DFT results

## Nb15MnO11 in P4/mmm
DFT (PBEsol) results
bulk modulus: 242 GPa

## InTa7 in Cmmm
PET-OMat-S (machine-learned potential) results
bulk modulus: 164 GPa

## CdCu2GeTeSe3 in Cm
r2SCAN meta-GGA results
bulk modulus: 60 GPa

## spinel Cr2CdSe4
r2SCAN meta-GGA results
bulk modulus: 74 GPa
experiment: bulk modulus = 81 GPa (powder, 300 K, synchrotron XRD in helium)